At the r2SCAN meta-GGA level, AcCaO6V2 (#44) shows an atomic volume of 11.6 Å³ per atom.
At the r2SCAN meta-GGA level, Ba2PtRh3 (#166) shows a mass density of 10.54 g/cc, an energy of cohesion of 4.71 eV atom⁻¹ and a density of states at the Fermi energy of 0.782 per eV per atom.
According to r2SCAN meta-GGA, zinc-blende CdTe (F-43m) (+1.5% biaxial strain in the (001) plane) has a theoretical E_g^dir of 1.052 eV. When unstrained CdTe (F-43m) is measured, the band gap is 1.45 eV (bulk).
At the GGA-PBEsol level, alpha-BiBO (uniaxial ε_[001] = -2.4%, ε_⊥ = 0) shows a static ε_r of 8.2. Experimentally, unstrained BiB3O6 (α, C2) has a static permittivity of 12 (single crystal, 298 K, eps11 component, constant stress, impedance method).
According to GGA-PBEsol, Na2PbO2 (I4/mmm) has a mass density of 5.934 g/cc, an average nearest-neighbour interatomic distance of 2.247 Å, a lattice constant a of 3.357 Å, a cell parameter along the c axis of 14.16 Å and a mean bond length between the Pb site and its 2 nearest neighbours of 2.149 Å.
According to GGA-PBEsol, MoGeSi (P4/nmm) has a resistivity of a square wire of width 8 nm at 300 K of 29.8 uOhm cm.
According to r2SCAN meta-GGA, CeNaO2 (#141) has a theoretical band gap of 0.60 eV.
According to GGA-PBEsol, tetragonal PbTiO3 (P4mm) (at 10 GPa) has an atomic volume of 11.6 Å³ per atom. Experimentally, PbTiO3 (P4mm) at ambient pressure has a volume of 12.68 Å³/atom (298 K, diffraction).
According to HSE06 hybrid DFT, Ba2TeO3 (Imm2) has a theoretical band gap of 1.11 eV.
According to r2SCAN meta-GGA, AuBi3Gd3Pt2 (#156) has a shear modulus of 28 GPa and a modulus of elasticity in tension of 76 GPa.
According to r2SCAN meta-GGA, Al3CuTe5 (#1) has a theoretical minimum direct band gap of 2.04 eV.
According to DFT-LDA, γ-titanium monoaluminide (remark: without LO-TO splitting) has a highest phonon wavenumber at q = 0 (without LO–TO splitting) of 317 1/cm.
At the r2SCAN meta-GGA level, HgGe(BO3)2 (R-3) shows a net spin moment of 0.00 μB per atom.
At the r2SCAN meta-GGA level, CaRhRuZn3 (#191) shows an atomic volume of 16.7 Å³ per atom.
According to PBE+D3(BJ), zinc blende gallium(III) phosphide (under biaxial strain of +1.2% in the (001) plane) has an atomic volume of 20.8 Å³ per atom. When unstrained GaP (F-43m) is measured, the volume is 20.24 Å³/atom (diffraction).
According to r²SCAN+rVV10, BaBr2F (#64) has an E_form of -2.58 eV atom⁻¹.